First-principles data

r2SCAN+rVV10 predicts that monoclinic MoZnO4 (C2/c) (remark: without LO-TO splitting) has an ω_max(Γ) of 903 cm-1. As measured, MoZnO4 (P2/c) has a highest zone-centre phonon of 878 cm⁻¹ (powder, FT-Raman). PET-OMAD-S (machine-learned potential) predicts that cubic Sc4PSe3 (Pm-3m) (remark: without LO-TO splitting) has an ω_max(Γ) of 294 cm-1. DFT-PBEsol predicts that trigonal Ni2ScLaSi2 (P-3m1) (remark: without LO-TO splitting) has an ω_max(Γ) of 345 cm-1. SevenNet-0 (machine-learned potential) predicts that rhombohedral Hf2BiNaO6 (R3) (remark: without LO-TO splitting) has an ω_max(Γ) of 759 cm-1. PET-OMat-S+D3(BJ) (machine-learned potential) predicts that Zr3SSe5 (P3m1) (+2% biaxial strain in the (0001) plane) (remark: without LO-TO splitting) has an ω_max(Γ) of 299 cm-1. PET-OMat-S (machine-learned potential) gives tetragonal TbNaO2 (I41/amd) (remark: without LO-TO splitting) an ω_max(Γ) of 406 cm-1. MACE-MPA-0 (machine-learned potential) predicts that A15 AuTa3 ((001) in-plane biaxial strain of +1%, no out-of-plane cell relaxation) (remark: without LO-TO splitting) has an ω_max(Γ) of 87 cm-1. DFT-PBEsol gives orthorhombic InYO3 (external pressure of 1.5 GPa) (remark: without LO-TO splitting) an ω_max(Γ) of 620 cm-1. Experimentally, InYO3 (P63cm) at ambient pressure has a highest zone-centre phonon of 611 cm⁻¹ (powder, 295 K, Raman). PET-MAD-S 1.6 (machine-learned potential) predicts that orthorhombic Lu4CSeS (Imma) (remark: without LO-TO splitting) has an ω_max(Γ) of 435 cm-1. PET-MAD-S 1.6 (machine-learned potential) predicts that orthorhombic CuCaSrP2 (Cmc21) (remark: without LO-TO splitting) has an ω_max(Γ) of 299 cm-1. PET-OMat-S+D3(BJ) (machine-learned potential) gives tetragonal ordered AgIn0.5Al0.5Te2 (I-4) (remark: without LO-TO splitting) an ω_max(Γ) of 304 cm-1. SevenNet-0 (machine-learned potential) gives tetragonal GaZnNi (P42/mmc) (remark: without LO-TO splitting) an ω_max(Γ) of 275 cm-1. DFT-PBEsol gives tetragonal Ni2PtCoMn2 (P4mm) (remark: without LO-TO splitting) an ω_max(Γ) of 261 cm-1. PET-OMat-S (machine-learned potential) predicts that hexagonal Al3ZnLa3Si2 (P-62m) (remark: without LO-TO splitting) has an ω_max(Γ) of 260 cm-1. PBEsol+D3(BJ) predicts that cubic Mg2Si (+1.5% (110) biaxial strain) (remark: without LO-TO splitting) has an ω_max(Γ) of 299 cm-1. When unstrained Mg2Si (Fm-3m) is measured, the highest zone-centre phonon is 266.9 cm⁻¹ (300 K, infrared-active TO mode). DFT-PBEsol gives tetragonal Pd2ZrSr (P4/mmm) (remark: without LO-TO splitting) an ω_max(Γ) of 181 cm-1.